With HSE06, we obtain for Li2SiSSe2 (space group Cmc21) (on the lattice of Li2GeSSe2) a lowest zone-center optical phonon frequency (negative if imaginary) of 60.96 cm-1.

With SevenNet-0 (machine-learned potential), we obtain for Bi2AuZr6 (space group P-62m) a lowest zone-center optical phonon frequency (negative if imaginary) of 28.51 cm-1.

Calculations on W2Mo2Se7S (space group Cm) (uniaxially strained by -1% along [001]) with PET-MAD-S 1.6+D3(BJ) (machine-learned potential) yield a lowest zone-center optical phonon frequency (negative if imaginary) of 19.26 cm-1.

With LDA, we obtain for BeCdGe2As4 (space group I-4) a lowest zone-center optical phonon frequency (negative if imaginary) of 65.92 cm-1.

With r²SCAN, we obtain for ZnMgK2STe2 (space group Cm) a lowest zone-center optical phonon frequency (negative if imaginary) of 62.11 cm-1, an average high-frequency dielectric constant of 4.600 and a direction-averaged n(0) of 2.145.

With r²SCAN, we obtain for InCuNi (space group Amm2) a lowest zone-center optical phonon frequency (negative if imaginary) of 48.94 cm-1.

Calculations on Zn6SeTe5 (space group Pmm2) with Stillinger-Weber (force field) yield a lowest zone-center optical phonon frequency (negative if imaginary) of 43.44 cm-1.

With PBEsol, we obtain for AlIn4P4Sb (space group Imm2) a lowest zone-center optical phonon frequency (negative if imaginary) of 33.71 cm-1.

Calculations on MnP-type PtGe (space group Pnma) ((100) biaxial strain, ε∥ = +1.5%, ε⊥ = 0) with r²SCAN yield a lowest zone-center optical phonon frequency (negative if imaginary) of 28.10 cm-1.

Calculations on Cu2ZnSnS4 (space group P-42m) (-2.4% biaxial strain in the (001) plane) with r²SCAN yield a lowest zone-center optical phonon frequency (negative if imaginary) of 67.35 cm-1.

Calculations on Bi4Ga4Se8TeS3 (space group Pm) with PET-MAD-S 1.6+D3(BJ) (machine-learned potential) yield a lowest zone-center optical phonon frequency (negative if imaginary) of 17.62 cm-1.

Calculations on Ba3Au2Zn2As4 (space group P-3m1) with BLYP yield a lowest zone-center optical phonon frequency (negative if imaginary) of 32.46 cm-1.

With PBEsol, we obtain for Hf3PbO8 (space group Immm) (-3% biaxial strain in the (001) plane, other dimensions held) a lowest zone-center optical phonon frequency (negative if imaginary) of -43.73 cm-1, an average high-frequency dielectric constant of 5.106 and a direction-averaged n(0) of 2.260.

Calculations on Sn4Ag2Pd (space group R-3m) with SevenNet-0 (machine-learned potential) yield a lowest zone-center optical phonon frequency (negative if imaginary) of 36.41 cm-1.

With LDA, we obtain for Mn (space group R-3m) a lowest zone-center optical phonon frequency (negative if imaginary) of 134.2 cm-1.

Calculations on GaBiO2S (space group P4mm) with r²SCAN yield a lowest zone-center optical phonon frequency (negative if imaginary) of 106.4 cm-1, an average high-frequency dielectric constant of 6.427, a direction-averaged n(0) of 2.535 and a refractive index difference ne − no of -0.255.

With PET-OMat-S (machine-learned potential), we obtain for ZrSn3S6Se2 (space group C2/m) a lowest zone-center optical phonon frequency (negative if imaginary) of 18.49 cm-1.

With PBEsol, we obtain for anatase TiO2 (space group I41/amd) (-0.8% uniaxial strain along [001]) a lowest zone-center optical phonon frequency (negative if imaginary) of 131.4 cm-1.

Calculations on Ni2In3 (space group P-3m1) with PET-OMat-S (machine-learned potential) yield a lowest zone-center optical phonon frequency (negative if imaginary) of 102.2 cm-1.

Calculations on MoWTaAs3 (space group R3) with r²SCAN yield a lowest zone-center optical phonon frequency (negative if imaginary) of 121.1 cm-1.

Calculations on InRh2Co (space group Fm-3m) with PBEsol yield a lowest zone-center optical phonon frequency (negative if imaginary) of 170.4 cm-1.

Calculations on Ag3Au2 (space group C2/m) with HSE12s yield a lowest zone-center optical phonon frequency (negative if imaginary) of 74.32 cm-1.

Calculations on zinc-blende AlP (space group F-43m) ((111) biaxial strain, ε∥ = +3%, ε⊥ = 0) with r²SCAN yield a lowest zone-center optical phonon frequency (negative if imaginary) of 403.7 cm-1, an average high-frequency dielectric constant of 7.432, a direction-averaged n(0) of 2.726 and a refractive index difference ne − no of -0.037. In experiments on unstrained AlP (F-43m), the electronic permittivity is 7.54 and the refractive index is 3.03 (near the band-gap wavelength).

With rVV10, we obtain for ScGe2InSe5 (space group P3m1) (same cell size and shape as ScGe2BiSe5) a lowest zone-center optical phonon frequency (negative if imaginary) of 15.34 cm-1.